According to r2SCAN+rVV10, C15H18O2S (No. 4) has a field gradient Vzz (S) of -21.6 ×10²¹ V/m², a field gradient's asymmetry (S) of 0.81, a quadrupole coupling size (S) of 36.2 MHz and a highest NQR line (S) of 20.0 MHz.
At the r2SCAN+U level, Ba2Cu2O13P2Te2 (No. 15) shows a formation energy of -2.14 eV per atom.
At the r2SCAN meta-GGA level, Ba2Cu2SeSF2 (P4mm) shows a powder d of 0.29 pm/V, a largest d with pump and harmonic polarised alike of 0.36 pm/V and a Miller ratio of 0.004 pm/V.
According to r2SCAN meta-GGA, IrO6Sr3Yb (No. 167) has an energy above hull of 0.0 meV/atom, a cohesive energy of 5.56 eV/atom, a density of 7.72 g/cm³ and a formation energy with spin-orbit coupling of -2.701 eV/atom.
According to r2SCAN+rVV10, HgO8Re2Sr (No. 12) has an electron mass (along b) of 1.4 m_e, an electron mass (along a) of 1.4 m_e and an electron mass (along c) of 5.3 m_e.
At the r2SCAN meta-GGA level, Al2CuO4 (No. 141) shows an electron density of states mass of 2.1 m_e, an effective density of conduction states at 300 K of 7.4e+19 per cm³, a distance to the next conduction band of its spin of 0.08 eV, a hole mass of 1.7 m_e, a hole density of states mass of 4.7 m_e and an effective density of valence states at 300 K of 2.6e+20 per cm³.
According to r2SCAN meta-GGA, Mg3TiPt4 (Pmma) has a nearest neighbours (Mg–Pt) of 2.70 Å and a nearest neighbours (Ti–Pt) of 2.73 Å.
According to r2SCAN meta-GGA, BaIn4 (P-1) has an electrons per atom (filled shells, Ba 5p) of 5.9, a band centre from the Fermi level (filled shells, Ba 5p) of -14.14 eV, an electrons per atom (filled shells, In 5s) of 1.2, a band centre from the Fermi level (filled shells, In 5s) of -5.53 eV, an electrons per atom (filled shells, In 5p) of 2.2 and a band centre from the Fermi level (filled shells, In 5p) of -2.76 eV.
According to r2SCAN meta-GGA, a self-trapped hole polaron in karrooite (MgO5Ti2) has a trapping energy of 0.59 eV, a level above valence band of 2.06 eV and a distortion energy of 1.47 eV.
At the r2SCAN meta-GGA level, Ni13Ga9 (C2/m) (remark: metallic, and in good metals electrons carry most of the heat) shows a bulk over shear modulus of 2.38, a longitudinal sound speed of 5.58 km/s, a transverse sound speed of 2.90 km/s, a mean sound speed of 3.24 km/s, a Debye temperature of 422 K and a minimum lattice thermal conductivity of 1.2 W/(m K).
According to r2SCAN meta-GGA, Ti2CSb (R-3m) has a permittivity at 633 nm (ε1) of -3.8 and a permittivity at 633 nm (ε2) of 20.
According to HSE06 hybrid DFT, ClCu6O8Sc (No. 225) has a sizes of the largest moments within atomic spheres (Cu) of 0.72 μB.
At the vdW-DF3-opt2 level, Ag2CaCl6Sn (No. 146) shows a formation energy of -1.35 eV per atom.
According to r2SCAN+rVV10, amorphous Si0.58Al0.33Sr0.09O1.12N0.42 (remark: a learned potential made the glass; this method failed its lab check; its conductivities tend to be low) has a Allen-Feldman thermal conductivity at 300 K of 1.03 W/(m K) and a thermal diffusivity at 300 K of 0.507 mm²/s.
At the r2SCAN meta-GGA level, FeMo3S4 (No. 2) shows an energy above hull of 23 meV/atom, a cohesive energy of 4.88 eV/atom and a density of 5.77 g/cm³.
According to DFT (PBEsol), Al2GaP3 (No. 119) (+2.4% uniaxial strain along [001]) has an energy relative to the unstrained cell of 3.214 meV/atom and a uniaxial stress, positive in tension of 2.205 GPa.
According to r2SCAN+rVV10, AgNp2Rb3S6 (No. 12) has an energy above hull of 41 meV/atom, a cohesive energy of 4.37 eV/atom, a density of 5.29 g/cm³ and a formation energy with spin-orbit coupling of -1.539 eV/atom.
According to r2SCAN meta-GGA, Ga3NiRu2Zr3 (No. 189) has an electrons per atom (filled shells, Zr 4d) of 3.0, a band centre from the Fermi level (filled shells, Zr 4d) of -2.37 eV, an electrons per atom (filled shells, Ni 3d) of 8.8, a band centre from the Fermi level (filled shells, Ni 3d) of -2.04 eV, an electrons per atom (filled shells, Ru 4d) of 7.4 and a band centre from the Fermi level (filled shells, Ru 4d) of -2.40 eV.
According to MACE-MPA-0 (machine-learned potential), In4PtRh (No. 123) (1 + 1 superlattice) has a shear modulus (Hill average) of 24.08 GPa, a Young's modulus (Hill average) of 65.57 GPa, a Poisson's ratio (Hill average) of 0.361, a longitudinal speed of sound in a polycrystal of 3.434 km/s, a transverse speed of sound in a polycrystal of 1.600 km/s and an elastic Debye temperature of 190.6 K.
According to r2SCAN meta-GGA, V5GaSi2 (I4/mcm) has a states at the Fermi level of 0.76 per eV per atom.
At the DFT (PBEsol) level, Al2CdSeTe3 (No. 1) (+3% uniaxial strain along [010], other dimensions held) shows a lowest optical phonon at the zone centre (negative if imaginary) of 51.19 cm⁻¹, a mean electronic relative permittivity of 7.826 and a long-wavelength refractive index (mean over directions) of 2.797.
According to r2SCAN meta-GGA, F6IRb (No. 148) has a field gradient Vzz (Rb) of 3.01 ×10²¹ V/m², a field gradient's asymmetry (Rb) of 0.00, a quadrupole coupling size (Rb) of 9.72 MHz, a highest NQR line (Rb) of 4.86 MHz, a field gradient Vzz (I) of -0.185 ×10²¹ V/m² and a field gradient's asymmetry (I) of 0.00.
According to r2SCAN meta-GGA, AsFeP (No. 14) has a highest phonon frequency of 455 cm-1, a highest longitudinal phonon frequency at gamma of 455 cm-1, a mean phonon frequency of 281 cm-1, a Debye temperature of the mean phonon frequency of 539 K, a widest phonon gap of 0 cm-1 and a zero point energy of 52.3 meV/atom.
According to r2SCAN meta-GGA, B3Ga5P8 (No. 160) has a density of 3.844 g/cm³, a mean distance to the nearest neighbour of 2.141 Å, a lattice constant a of 3.619 Å, a lattice constant c of 71.84 Å and a mean distance from the P site to its first shell of neighbours of 2.210 Å.
At the EAM (force field) level, MoTa2W4 (No. 166) (+1.6% uniaxial strain along [0001], other dimensions held) shows an energy relative to the unstrained cell of 5.294 meV/atom and a uniaxial stress, positive in tension of 6.353 GPa.
At the r2SCAN meta-GGA level, Ge4Ir5La2 (No. 69) shows a plasma frequency of 3.63 eV, a rms Fermi velocity of 4.73 ×10⁵ m/s, a resistivity times mean free path of 19.6 ×10⁻¹⁶ Ω m², a lowest plasma frequency of 2.38 eV, a highest plasma frequency of 5.29 eV and a resistivity times mean free path along best axis of 10.2 ×10⁻¹⁶ Ω m².
According to HSE06 hybrid DFT, the (001) surface of Sr2InNbO6 (P21/c) (ending in O over 2 Sr, from the bulk band edges) has a surface ionization energy of 5.21 eV.
According to r2SCAN meta-GGA, AgGa2LaNi (No. 129) has an electrons per atom (filled shells, La 5d) of 2.2, a band centre from the Fermi level (filled shells, La 5d) of -2.33 eV, an electrons per atom (filled shells, La 4f) of 0.2, a band centre from the Fermi level (filled shells, La 4f) of -1.57 eV, an electrons per atom (filled shells, Ni 3d) of 8.8 and a band centre from the Fermi level (filled shells, Ni 3d) of -1.80 eV.
According to r2SCAN with hybrid band edges, a-La0.7Be0.3O1.35 on 4H-SiC (remark: a learned potential made the glass) has a hole barrier of 1.776 eV.
According to r2SCAN+rVV10, the (021) surface of ZrSnTe4 (Cmc21) has a surface energy of 0.27 J/m².
At the r2SCAN meta-GGA level, AlB2-type B2Mg shows a resistivity at 300 K (a) of 6.5 μΩ cm and a resistivity at 300 K (c) of 6.3 μΩ cm. When it is measured, the resistivity is 9.6 μΩ cm (polycrystal, 300 K) and the resistivity is 10 μΩ cm (AlB2 type, 300 K, clean sample).
At the HSE06 + SOC level, negative charge carriers (e⁻) in GeMgSr (No. 62) shows a highest power factor over relaxation time (with a coefficient of at least 100 microvolt per K, 300 K) of 9.0 ×10¹⁰ W/(m K² s).